Simulation summary

compound	symmetry	case	lab value	functional	remark	result
trigonal WMoN$_2$	P3m1	ε$_{biax}$ = +3% in the (10-10) plane, all other strains zero	-	PBE	-	E$_{strain}$ 42.34 meV atom⁻¹; half-trace of the in-plane stress tensor (compression negative) 18.38 GPa
WC-type HfS	P-6m2	-	-	optB88-vdW	-	lowest zone-centre optic mode frequency (negative when imaginary) 297.1 1/cm
orthorhombic VWC	Pmn2$_1$	-	-	r²SCAN	-	B$_0$ 303 GPa
cubic antiperovskite Ca$_3$PN	-	-	volume 21.16 Å³/atom (diffraction)	r2SCAN+rVV10	-	mean atomic volume 20.6 Å³/atom
TiTa2Al	P4/mmm	on the lattice of TiW2Al	-	r²SCAN	-	DOS near E$_F$ (about ±0.2 eV) 0.976 states/eV per atom; Fermi velocity averaged over the Fermi surface 3.123 10⁵ m/s; Drude plasma energy ħω_p averaged over directions 4.766 eV; ω$_p$ (basal plane) 4.414 eV; c-axis Drude plasma frequency 5.402 eV; ⟨ρλ⟩ (orientational average) 8.420 10⁻¹⁶ Ω m²
C15 YIr$_2$	Fd-3m	-	-	r²SCAN	-	DOS near E$_F$ (about ±0.2 eV) 0.559 states/eV per atom; Drude plasma energy ħω_p averaged over directions 2.531 eV; ⟨ρλ⟩ (orientational average) 25.51 10⁻¹⁶ Ω m²
CaIn2	P63/mmc	-	-	r²SCAN	-	formation energy per atom -0.60 eV/atom
trigonal RbCd$_4$S$_4$Cl	P3m1	-	-	HSE06	-	calculated band gap 2.36 eV
YScCl6	R3	sheet, 1 layer	-	PBE+D3(BJ)	-	energy of cleavage 0.17 J m⁻²
trigonal MgCdZnTe$_3$	P3m1	-	-	PBEsol	doubtful	mean high-frequency relative permittivity 7.858; mean κ$_{lat}$ (T = 300 K) 4.648 W/mK; basal-plane (⊥ c) lattice thermal conductivity at T = 300 K 5.022 W/mK; c-axis κ$_{lat}$ at 300 K 3.900 W/mK; Tr(κ$_L$)/3 at 300 K with zero isotopic mass variance 4.752 W/mK; static refractive index n(0) averaged over directions 2.803
monoclinic TiNbSbO$_6$	P2$_1$/c	-	-	r2SCAN with independent particles and HSE06's gap	-	high-frequency dielectric constant ε$_∞$ in the independent-particle approximation 6.13; Abbe coefficient 10.7; spread in the absorption edge across light polarizations 0.08 eV; photovoltaic efficiency limit for an absorber thickness of 500 nm 3.5 %; linear absorption coefficient at a wavelength of 589 nm 0.00 per μm
rutile-type manganous fluoride	-	-	ordered moment 5 μB (rutile, for Mn)	PBEsol	-	largest single-site spin moment (m$_{max}$) 4.516 μ_B
cubic FeTiS	F-43m	-	-	HSE06	-	formation energy per atom -0.38 eV/atom
monoclinic CsCrCl$_4$	C2/c	-	-	PBE	-	density 2.68 g/cm³; decomposition energy ΔE$_d$ (compound minus competing phases) 34 meV atom⁻¹; cohesion energy 3.25 eV/atom
Be2Zn3Se2Te3	Cm	Sb substituting for Te (site 2 of 3), 1 in 9	-	r²SCAN	doubtful: the moment doesn't fit the electron count, so bands are partly filled on this k-mesh	net spin magnetisation per cell 0.556 μ_B; largest single-site spin moment (m$_{max}$) 0.077 μ_B
MnPdSi	P-62m	-	-	r²SCAN	-	magnetic moment per atom 0.00 μB per atom
orthorhombic NaAlSiS$_4$	I222	-	-	r²SCAN	-	optical permittivity ε$_{opt}$ 3.83; lowest Γ-point optical vibrational wavenumber 48 1/cm; highest phonon frequency at Γ with the non-analytical term correction 583 1/cm; mean infrared-active phonon frequency 68 1/cm
orthorhombic ThNi$_2$Si	Pmma	-	-	r²SCAN	-	magnetic moment per atom 0.00 μB per atom
Ta2RuAl	I4/mmm	-	-	r²SCAN	-	formation energy per atom -0.21 eV/atom
MoSeTe	-	2D form, bilayer, 180° twist, Te on top of Se	-	r²SCAN	doubtful	ionization energy 5.72 eV
orthorhombic calcium tellurite	Pnma	-	-	r²SCAN	-	average effective mass of the heavier carrier 1.52 m0; average effective mass m* of the heavier charge carrier relative to that of the lighter one 1.06
trigonal Ga$_3$Al$_5$As$_8$	P3m1	12% unlike-species pairs, P3m1 ordering	-	GFN1-xTB (tight binding)	-	total energy minus that of the P3m1 configuration in which 25% of pairs are unlike 6.529 meV atom⁻¹
rhombohedral TlYS$_2$	R-3m	(11-20) surface, slab thickness = 5.9 Å	-	LDA	-	surface electron affinity χ 3.64 eV
PdBrCl	Pc	-	-	r2SCAN+rVV10	-	E$_{exf}$ 18.1 meV/Å²
trigonal In$_2$SeS	P3m1	2D form, 2 ML	-	PBE+D3(BJ)	-	energy of cleavage 0.31 J m⁻²
rhombohedral CsBOS	R3m	-	-	r2SCAN+rVV10	-	calculated E$_g$ (direct) 2.67 eV
rhombohedral Nb$_4$ZnC$_3$	R-3m	-	-	r²SCAN	-	formation energy per atom -0.56 eV/atom
cubic BaSrNbMoO$_6$	F-43m	-	-	r²SCAN	-	mean atomic volume 13.4 Å³/atom
trigonal GaAl$_3$Sb$_4$	P3m1	-	-	PBEsol	-	mean atomic volume 29.1 Å³/atom
2H-niobium(IV) telluride	-	-	-	r2SCAN+rVV10	-	formation energy per atom -0.54 eV/atom
orthorhombic Mn$_2$CoH$_7$	Imm2	double counting: fixed, kelvin: 600	-	PBEsol+DMFT at 600 K with a fixed double counting	-	magnetic-ion character at the poorer band edge in DMFT, set to 0 if gapless or if a wide band determines the gap 38 %
cubic MnNi$_2$As	Fm-3m	-	-	r²SCAN	-	density 8.36 g/cm³; cohesion energy 4.03 eV/atom; density of states at the Fermi level 0.477 per eV per atom